Calculated properties

r²SCAN gives VNiRbS₃ (space group P2₁/m) a mean Bader charge (Rb) of 0.82 e, a mean Bader charge (Ni) of 0.50 e, a mean Bader charge (V) of 1.57 e and a mean Bader charge (S) of -0.96 e.
HSE predicts that AlAg₅ (space group P4/mmm) (under uniaxial strain of -1.5% in the [100] direction) has a theoretical band gap of 0.00 eV.
r²SCAN predicts that RuMnZrHf (space group P4mm) has an electrons per atom (filled shells, Hf 5d) of 3.0, a band centre from the Fermi level (filled shells, Hf 5d) of -2.45 eV, an electrons per atom (filled shells, Zr 4d) of 3.1, a band centre from the Fermi level (filled shells, Zr 4d) of -2.32 eV, an electrons per atom (filled shells, Mn 3d) of 5.7 and a band centre from the Fermi level (filled shells, Mn 3d) of -2.33 eV.
r²SCAN gives Pt₂Ca₆N (space group P2₁/c) a bulk modulus of 42 GPa.
r2SCAN+rVV10 predicts that Bi₂Gd₂Cs₂S (space group I4/mmm) has a magnetisation of 0.59 T and a spin polarisation at Fermi level of 85 %.
GGA-PBEsol predicts that WCrO6 (space group P4/nmm) (at 5 GPa) (remark: doubtful: the cell isn't fully relaxed) has a volume of 12.8 Å³/atom.
r²SCAN gives Zn₃RhCa₂ (space group P6₃/mmc) an absorption of a small sphere in water (400 to 700 nm) of 20 μm²/μm³ and an absorption of a small sphere in water (700 to 1350 nm) of 5.0 μm²/μm³.
HSE gives Mg2Hg2SSe3 (space group R3m) (-1.5% uniaxial strain along [1-100]) a theoretical smallest direct gap of 0.899 eV, an energy relative to the unstrained cell of 0.700 meV/atom and a uniaxial stress, positive in tension of -0.712 GPa.
r2SCAN + SOC predicts that CoFeTa (space group Imma) has an orbital moments (spins along c, Fe) of 0.071 μB, an orbital moments (spins along c, Co) of 0.124 μB, an orbital moments (spins along b, Ta) of -0.028 μB, an orbital moments (spins along b, Fe) of 0.071 μB and an orbital moments (spins along b, Co) of 0.110 μB.
r²SCAN predicts that PdNaTeO₆ (space group P-31c) has a mean Bader basin volume (Na) of 8.4 Å³, a mean Bader basin volume (Pd) of 10.7 Å³, a mean Bader basin volume (Te) of 8.8 Å³ and a mean Bader basin volume (O) of 14.8 Å³.
HSE predicts that the (0001) MnLaSbO₆ surface (space group P312) (terminated by half a layer of La over 3 O, from the bulk band edges) has a surface ionization energy of 5.55 eV.
r²SCAN gives the (100) NiCaSb₂ surface (space group P4/nmm) (d_slab = 8.6 Å) a surface energy of 0.61 J/m2.
r²SCAN predicts that ZnRh₃Ca₃ (space group Cmcm) (remark: metallic, and in good metals electrons carry most of the heat) has a bulk over shear modulus of 2.24, a longitudinal sound speed of 4.47 km/s, a transverse sound speed of 2.36 km/s, a mean sound speed of 2.64 km/s, a Debye temperature of 285 K and a minimum lattice thermal conductivity of 0.67 W/(m K).
GW (G0W0 from r2SCAN) gives GeSi₅C₆ (space group P31m) a theoretical band gap of 3.22 eV.
r2SCAN+rVV10 predicts that AlSr₃Sb₃ (space group Cmce) (T = 300 K) has a lattice thermal conductivity of 1.5 W/(m K), an isotopically pure lattice thermal conductivity of 1.5 W/(m K), a lattice thermal conductivity in 100 nm grains of 1.1 W/(m K), a lattice thermal diffusivity of 1.3 mm²/s, an isochoric heat capacity of 1.17 MJ/(m³ K) and a heat capacity weighted anharmonic linewidth percent of frequency of 1.4. Measurements on it find a thermal conductivity of 1.1 W/(m K) (polycrystal, 297 K, less the electrons' part).
r2SCAN, from the optical spectrum predicts that FeWTa₂ (space group Fm-3m) has a plasma energy of the free electrons of 3.90 eV.
r2SCAN+rVV10 gives Ca₂PoI₂ (space group P-3m1) a field gradient Vzz (I) of -3.05 ×10²¹ V/m², a field gradient's asymmetry (I) of 0.00, a quadrupole coupling size (I) of 50.8 MHz and a highest NQR line (I) of 15.2 MHz.
HSE predicts that α-tin(II) diphosphate has a theoretical least direct gap of 4.55 eV, a theoretical band gap with spin-orbit coupling of 4.45 eV and a theoretical least direct gap with spin-orbit coupling of 4.52 eV.
r²SCAN predicts that Ba4Zn (space group Pm-3m) has an energy of formation of -0.02 eV/atom.
r2SCAN + SOC predicts that electrons in the conduction band of Bi₂Se₃O₁₀ (space group C2/c) has a Seebeck coefficient at 300 K (doping 1e+18 per cm³) of -648 μV/K, a Seebeck coefficient at 300 K (doping 1e+19 per cm³) of -450 μV/K, a Seebeck coefficient at 300 K (doping 1e+20 per cm³) of -255 μV/K and a Seebeck coefficient at 300 K (doping 1e+21 per cm³) of -75 μV/K.
r²SCAN predicts that Ir₃La (space group R-3m) has a states at Fermi level with spin-orbit coupling of 0.80 per eV per atom and a cohesive energy with spin-orbit coupling of 6.34 eV/atom.
r²SCAN gives CaZn3Al2 (space group Cmcm) a mean Bader charge (Ca) of 1.38 e, a mean Bader charge (Zn) of -1.03 e and a mean Bader charge (Al) of 0.85 e.
r²SCAN gives Ga₃Sr₃Ge₂SbO₁₄ (space group P321) ((0001)-plane biaxial strain: +1.5%) a lattice constant a of 8.506 Å, a lattice constant c of 5.072 Å, a density of 5.032 g/cm³, a mean distance to the nearest neighbour of 1.896 Å, a shortest distance from Ga to its first shell of neighbours of 1.834 Å and a longest distance from Ga to its first shell of neighbours of 1.875 Å.
r²SCAN gives the (102) In₂CuAgS₄ surface (space group I-4) (terminated by AgCuIn₂S₃ over S, from the bulk band edges) a surface ionization energy of 5.45 eV.